crystal	symmetry	case	theory	remark	calculated band gap [eV]	experiment
lithium yttrium uranium fluoride Li₂YUF₈	I-4, no. 82	-	r²SCAN+U	-	2.44	-
NaHTe	C2, no. 5	-	DFT (PBEsol)	-	2.24	-
BaAg2Si2	I4/mmm	+2% biaxial strain in the (110) plane	DFT-LDA	-	0.00	-
Ga0.75Al1.25O3	R-3c	random alloy	HSE06 hybrid DFT	-	6.35	-
HfTaIn4	P4/mmm	+1% biaxial strain in the (001) plane	rev-vdW-DF2	-	0.00	-
Cu-In compound CuIn₃	P2₁/m, no. 11	(010)-oriented surface, 15.8 Å film	HSEsol	-	0.00	-
α-PbO2	Pbcn	-2.4% uniaxial strain along [100], other dimensions held	mBJ	-	0.16	unstrained PbO2 (β, P42/mnm): optical gap = 1.7 eV
(11-20) cadmium carbodiimide surface	R-3m, no. 166	15.9 Å film	r²SCAN+D3(BJ)	-	2.55	-
(11-20) RbMoTeO₆ surface	P312, no. 149	8.0 Å film	r2SCAN meta-GGA	-	0.00	-
sodium chromium fluoride NaCrF₆	Fm-3m, no. 225	-	r²SCAN-L	-	0.00	-
cesium copper oxide CsCuO	Cmcm, no. 63	-	r²SCAN+U	-	1.70	-
Tl₆SI₄	P4/mnc, no. 128	-	rev-vdW-DF2	-	1.51	band gap = 2.1 eV
SmYbSe3	Cmcm	-	HSE06 hybrid DFT	4f levels left out	1.01	-
hafnium vanadium nitride Hf₃VN	Pm-3m, no. 221	on the lattice of Hf3TiN	rSCAN	-	0.00	-
platinous sulfide	P4₂/mmc, no. 131	-	HSE06 hybrid DFT	-	1.64	optical gap = 0.8 eV (tetragonal, B17, polycrystal)
Fe	Fm-3m	+1% uniaxial strain along [111]	GW (G0W0 from PBE)	-	0.00	unstrained Fe (Im-3m): band gap = 0 eV (a metal, no gap)
Mg2Cd3S5	I-4m2	on the lattice of Mg2Cd3Se5	HSE06 hybrid DFT	-	2.42	-
lanthanum cobalt boride LaCo₂B₂	Fddd, no. 70	-	r²SCAN-L	-	0.00	LaCo2B2 (I4/mmm): band gap = 0 eV (metallic, no gap)
Na₂Au₂SeS	Amm2, no. 38	-	HSE06 hybrid DFT	-	2.82	-
barium bismuth tantalate	I4/mmm, no. 139	-	HSE06 hybrid DFT	-	3.42	-
rubidium sodium yttrium fluoride RbNaY₂F₈	Pmmm, no. 47	-	HSE06 hybrid DFT	-	8.61	-
RbCaBrCl₂	P4mm, no. 99	-	HSE06 hybrid DFT	-	5.96	-
Sc-Pd-Au compound Sc₂PdAu₃	P4mm, no. 99	-	vdW-DF-cx	-	0.00	-
Sr2CuAuAs2	P-6m2	-	HSE06 hybrid DFT	-	0.00	-